Compound; Space group; System; Method; Remark; Result; experiment
orthorhombic CaSc5In6 intermetallic; Immm; -; r²SCAN; -; resistivity times mean free path along worst axis 25.6 ×10⁻¹⁶ Ω m²; -
film of chalcopyrite CuAlTe2(001) on cubic ZnGa2O4(100); -; -; r2SCAN+rVV10 with HSE06 band edges; -; "valence offset (film less substrate) 4.25 eV; conduction offset (film less substrate) 1.95 eV"; -
LiMnPaSe4; Imma; -; r2SCAN+rVV10; -; energy of formation -1.32 eV/atom; -
monoclinic Ga2Cu2SeS3; C2; (11-1) face, outermost layer CuGaSeS, subsurface Cu, from the bulk band edges; r²SCAN; -; surface ionization energy 5.20 eV; -
cubic Ca3InPd4 intermetallic; Im-3m; -; r²SCAN; -; "density of states within about 0.4 eV of the Fermi level 0.366 states/eV per atom; highest zone-centre vibration of the computed cell 236.4 cm⁻¹; energy of mixing from CaPd and InPd in the Pm-3m structure -34.72 meV/atom"; -
L12 AgPt3; -; Ta_Pt, substitution level 1/24; optB88-vdW; -; density of states within about 0.4 eV of the Fermi level 0.763 states/eV per atom; -
orthorhombic PdH (palladium monohydride); Pbam; -; r²SCAN; -; volume 9.3 Å³/atom; PdH (Fm-3m): volume 8.12 Å³/atom (diffraction)
F-43m ScNiBi(110) on P-4m2 Ga2AsP(112) [zincblende (110)]; -; -; r2SCAN+rVV10; -; "work of separation 1.36 J/m²; shortest distance across 2.33 Å; interface dipole -0.71 eV"; -
fredrikssonite (Mg2MnO5B); -; -; r2SCAN+U and HSE06; -; "electronic permittivity 3.45; ionic permittivity 5.44; refractive index 1.86; birefringence 0.192; reflectance below the gap 0.090; electronic polarisability 9.16 Å³ per formula unit"; refractive index 1.86 (fredrikssonite, at 589 nm, middle principal value)
tetragonal Rh5Pt intermetallic; P4/mmm; -; r²SCAN; -; "states at the Fermi level per eV per atom of its element (Rh 4d) 1.37; states at the Fermi level per eV per atom of its element (Pt 5d) 0.99"; -
trigonal lithium dysprosium antimonide (Li3DySb2); P-3m1; electron transport; r2SCAN with spin–orbit coupling; The undoped crystal's own electrons and holes change the coefficient by 10 μV/K or more up to 10²⁰ per cm³ at 300 K, up to 10²⁰ at 600 K and up to 10²⁰ at 900 K, and the second set's often at heavier doping and lower temperature too. Those values hang on the overlap, and on giving electrons and holes the same relaxation time. r2SCAN can close a real gap. In the DFT code and without spin-orbit coupling, HSE06 gives these bands a gap of 0.12 eV; "Seebeck coefficient at 300 K (doping 1e+18 per cm³) -38 μV/K; Seebeck coefficient at 300 K (doping 1e+19 per cm³) -53 μV/K; Seebeck coefficient at 300 K (doping 1e+20 per cm³) -88 μV/K; Seebeck coefficient at 300 K (doping 1e+21 per cm³) -41 μV/K"; -
orthorhombic PuFeAl2 intermetallic; Cmcm; -; r²SCAN; -; "largest atomic moment 4.46 μB; magnetisation 0.66 T; size of the spin polarisation at Fermi level 41 %"; -